Simulation summary

At the r2SCAN, harmonic level, MgZn2N2 in P-3m1 shows an upper-to-lower edge frequency ratio of the lowest phonon band gap (r2SCAN, 1 if no gap) of 1, a zero-point vibrational energy (ZPVE) from the r2SCAN meta-GGA of 55.7 meV per atom and a vib. entropy (298 K, r2SCAN) of 115.0 J/(mol K).

At the DFT-r2SCAN level, Fe3Ir13 in Amm2 shows an E_above_hull of 29 meV per atom, a cohesive energy per atom of 6.73 eV per atom, a density of states at the Fermi level of 0.80 per eV per atom, a Sommerfeld parameter γ from the bare DOS at EF of 29.9 mJ/(mol K²), a crystallographic density Dx of 19.9 g/cm^3 and a spin-orbit-corrected formation energy per atom of -0.068 eV per atom.

According to DFT-r2SCAN, Y6CoNi in Pmc2_1 has an E_above_hull of 17 meV per atom, a cohesive energy per atom of 4.38 eV per atom, a density of states at the Fermi level of 0.85 per eV per atom, a Sommerfeld parameter γ from the bare DOS at EF of 16.08 mJ/(mol K²) and a crystallographic density Dx of 5.13 g/cm^3.

According to DFT-r2SCAN, the Fe3Ga crystal has a relative formation volume ΔVf/V_elements of -11.4 %, a heat of formation (ΔH_form) of -48.8 kJ/mol, an E_hull (compound itself excluded from the hull) of -28.8 kJ/mol, an elastic modulus of 162 GPa, a K of 173 GPa and a shear modulus (μ) of 60 GPa.

At the PBEsol+DMFT level, Ca2RuZn3 in R-3m shows a γel of 7.194 mJ/(mol K²).

According to DFT-r2SCAN, Ni7Pd3 in C2/m has an E_above_hull of 47 meV per atom, a cohesive energy per atom of 4.45 eV per atom, a density of states at the Fermi level of 1.15 per eV per atom, a Sommerfeld parameter γ from the bare DOS at EF of 27.2 mJ/(mol K²) and a crystallographic density Dx of 10.11 g/cm^3.

At the DFT-r2SCAN level, Ba2PO3N in Pnma shows a Cv(50 K) of 39.2 J/(mol K), a Cv(100 K) of 74.9 J/(mol K), a Cv(200 K) of 109.2 J/(mol K), a Cv(298 K) of 129.5 J/(mol K), a Cv(600 K) of 157.5 J/(mol K) and a Cv(1000 K) of 168.0 J/(mol K).

At the DFT-r2SCAN level, Fe0.68Ga0.05B0.27 metallic glass (remark: a learned potential made the glass) shows a vibrational entropy (300 K) of 2.78 k_B per atom and a ZPE of 54.1 meV per atom.

At the DFT-r2SCAN level, Y2RuO6 in P2_1/c shows a Cv(50 K) of 27.9 J/(mol K), a Cv(100 K) of 71.1 J/(mol K), a Cv(200 K) of 137.7 J/(mol K), a Cv(298 K) of 173.7 J/(mol K), a Cv(600 K) of 208.8 J/(mol K) and a Cv(1000 K) of 218.7 J/(mol K).

According to r2SCAN+rVV10, TlTh2Se6 in Immm has an E_above_hull of 3 meV per atom, a cohesive energy per atom of 4.95 eV per atom, a density of states at the Fermi level of 0.08 per eV per atom, a Sommerfeld parameter γ from the bare DOS at EF of 1.71 mJ/(mol K²), a crystallographic density Dx of 7.40 g/cm^3 and a spin-orbit-corrected formation energy per atom of -1.461 eV per atom.

According to r2SCAN+U, double perovskite barium nickel tungstate (Ba2NiWO6) has a volume V at room temperature of 13.39 Å3/atom, a mass density at room temperature of 7.60 g/cm^3, a static bulk modulus B0 of 145 GPa, a bulk modulus at 0 K of 141 GPa, a bulk modulus at room temperature of 137 GPa and an isobaric heat capacity at room temperature of 205 J/(mol K). In experiments on it, the volume is 13.12 Å³/atom (diffraction).

At the r2SCAN+rVV10 level, ordered In2Se2.5S0.5 in C2/m shows an E_above_hull of 65 meV per atom, a cohesive energy per atom of 3.34 eV per atom, a density of states at the Fermi level of 0.008 per eV per atom, a Sommerfeld parameter γ from the bare DOS at EF of 0.10 mJ/(mol K²) and a crystallographic density Dx of 5.86 g/cm^3.

At the r2SCAN, quasi-harmonic to first order, at constant pressure, with the electrons' part, if any level, ordered Hf0.5Zr0.5Cu in P4mm shows a r2SCAN isobaric heat capacity at room temperature of 49.4 J/(mol K).

According to r2SCAN+rVV10, 1T-VSe2 in P-3m1 has an E_above_hull of 11 meV per atom, a cohesive energy per atom of 4.29 eV per atom, a density of states at the Fermi level of 0.45 per eV per atom, a Sommerfeld parameter γ from the bare DOS at EF of 3.21 mJ/(mol K²) and a crystallographic density Dx of 5.63 g/cm^3.

According to PBEsol+DMFT, Heusler TiFe2Sn in Fm-3m has a γel of 1.224 mJ/(mol K²).

According to PBEsol+DMFT at 600 K with a fixed double counting, paramagnetic, W2B in I4/m has a paramagnetic DMFT band gap of 0.0 eV, a m*/m_DFT from DMFT of 1.07, an electronic specific heat coefficient γ per formula unit from dynamical mean-field theory of 4.5 mJ/(mol K²), an instantaneous on-site magnetic moment m_inst (DMFT) of 1.699 μB and a DMFT persistent local moment of 0.05 μB. Experiment gives W2B (I4/mcm) a band gap of 0 eV (a metal, no gap) and a Sommerfeld coefficient of 5.19 mJ/(mol K²).

According to PBEsol + SOC, iridium ditelluride in C2/m has an electron-phonon interaction constant λel-ph of 0.11, a Σλ_ν/λ for the three lowest phonon branches (ν = 1–3) of 18 %, a superconducting critical temperature Tc of 0.00 K, an anisotropic Tc of 0.00 K, a γ (with electron-phonon mass enhancement) of 1.4 mJ/(K² mol of formula units) and a spin-summed Fermi-level DOS of 0.17 per eV per atom. In experiments on it, the Sommerfeld coefficient is 1.8 mJ/(mol K²) (at low temperatures, from the heat capacity, on a polycrystal).

At the DFT-r2SCAN level, Pt7InSi2 in I4/mmm shows an E_above_hull of 0.0 meV per atom, a cohesive energy per atom of 5.81 eV per atom, a density of states at the Fermi level of 0.28 per eV per atom, a Sommerfeld parameter γ from the bare DOS at EF of 6.7 mJ/(mol K²), a crystallographic density Dx of 16.21 g/cm^3 and a spin-orbit-corrected formation energy per atom of -0.621 eV per atom.

At the DFT-r2SCAN level, Ti4Ni2Pt3 in C2/m shows an E_above_hull of 91 meV per atom, a cohesive energy per atom of 5.74 eV per atom, a density of states at the Fermi level of 0.79 per eV per atom, a Sommerfeld parameter γ from the bare DOS at EF of 16.83 mJ/(mol K²), a crystallographic density Dx of 11.41 g/cm^3 and a spin-orbit-corrected formation energy per atom of -0.732 eV per atom.

According to PBEsol+DMFT, V7Cu in Im-3m has a γel of 31.456 mJ/(mol K²).

At the DFT-r2SCAN level, NbIn in P2_1/m shows an E_above_hull of 77 meV per atom, a cohesive energy per atom of 4.45 eV per atom, a density of states at the Fermi level of 0.34 per eV per atom, a Sommerfeld parameter γ from the bare DOS at EF of 1.60 mJ/(mol K²) and a crystallographic density Dx of 8.79 g/cm^3.

At the DFT-r2SCAN level, YCoNiGe2 in I-4m2 shows an E_above_hull of 0.0 meV per atom, a cohesive energy per atom of 4.91 eV per atom, a density of states at the Fermi level of 0.40 per eV per atom, a Sommerfeld parameter γ from the bare DOS at EF of 4.70 mJ/(mol K²) and a crystallographic density Dx of 7.34 g/cm^3.

At the PBEsol+DMFT level, WC-type niobium nitride (NbN) in P-6m2 (pressurized to 7.5 GPa) shows a γel of 0.278 mJ/(mol K²). Experiment gives NbN (phase not stated) at ambient pressure a Sommerfeld coefficient of 2.6 mJ/(mol K²) (low-temperature specific heat).

According to PET-MAD, by thermodynamic integration, ScPt2Ga4 in R-3m has a melting point predicted by a universal machine-learning interatomic potential of 1071 K, a heat of fusion by a universal potential of 115.5 kJ/mol and a volume change on melting (universal potential) of 5.8 %.

According to r2SCAN+U, ScGa2MoO6 in C2/c has an entropy of lattice vibrations at 50 K of 8 J/(mol K), an entropy of lattice vibrations at 100 K of 36 J/(mol K), an entropy of lattice vibrations at 200 K of 109 J/(mol K), an entropy of lattice vibrations at 298 K of 174 J/(mol K), an entropy of lattice vibrations at 600 K of 322 J/(mol K) and an entropy of lattice vibrations at 1000 K of 443 J/(mol K).

According to DFT-r2SCAN, CaAgAu4 in F-43m has an E_above_hull of 12 meV per atom, a cohesive energy per atom of 3.54 eV per atom, a density of states at the Fermi level of 0.29 per eV per atom, a Sommerfeld parameter γ from the bare DOS at EF of 4.08 mJ/(mol K²), a crystallographic density Dx of 13.08 g/cm^3 and a spin-orbit-corrected formation energy per atom of -0.447 eV per atom.

At the r2SCAN+U level, CuMg2Co3O8 in R3m shows an entropy of lattice vibrations at 50 K of 6 J/(mol K), an entropy of lattice vibrations at 100 K of 31 J/(mol K), an entropy of lattice vibrations at 200 K of 111 J/(mol K), an entropy of lattice vibrations at 298 K of 195 J/(mol K), an entropy of lattice vibrations at 600 K of 396 J/(mol K) and an entropy of lattice vibrations at 1000 K of 563 J/(mol K).

At the r2SCAN+rVV10 level, Nb2RhS6 in C2/m shows an E_above_hull of 57 meV per atom, a cohesive energy per atom of 5.16 eV per atom, a density of states at the Fermi level of 0.22 per eV per atom, a Sommerfeld parameter γ from the bare DOS at EF of 4.59 mJ/(mol K²) and a crystallographic density Dx of 4.63 g/cm^3.

According to DFT-r2SCAN, BaGaAlO4 in C2 has a Cv(50 K) of 31.5 J/(mol K), a Cv(100 K) of 63.0 J/(mol K), a Cv(200 K) of 105.0 J/(mol K), a Cv(298 K) of 130.2 J/(mol K), a Cv(600 K) of 159.6 J/(mol K) and a Cv(1000 K) of 168.7 J/(mol K).

At the PBEsol+DMFT level, the (100) face of Pt3Ni in I4/mmm (3.8 Å thick) shows a γel of 29.416 mJ/(mol K²).

According to DFT-r2SCAN, Ta4Fe5Zn in P4/mmm has an E_above_hull of 86 meV per atom, a cohesive energy per atom of 5.68 eV per atom, a density of states at the Fermi level of 0.51 per eV per atom, a Sommerfeld parameter γ from the bare DOS at EF of 11.9 mJ/(mol K²), a crystallographic density Dx of 12.74 g/cm^3 and a spin-orbit-corrected formation energy per atom of -0.024 eV per atom.

According to DFT-r2SCAN, VRhIr2 in Amm2 has an E_above_hull of 0.0 meV per atom, a cohesive energy per atom of 6.61 eV per atom, a density of states at the Fermi level of 0.41 per eV per atom, a Sommerfeld parameter γ from the bare DOS at EF of 3.84 mJ/(mol K²), a crystallographic density Dx of 16.37 g/cm^3 and a spin-orbit-corrected formation energy per atom of -0.519 eV per atom.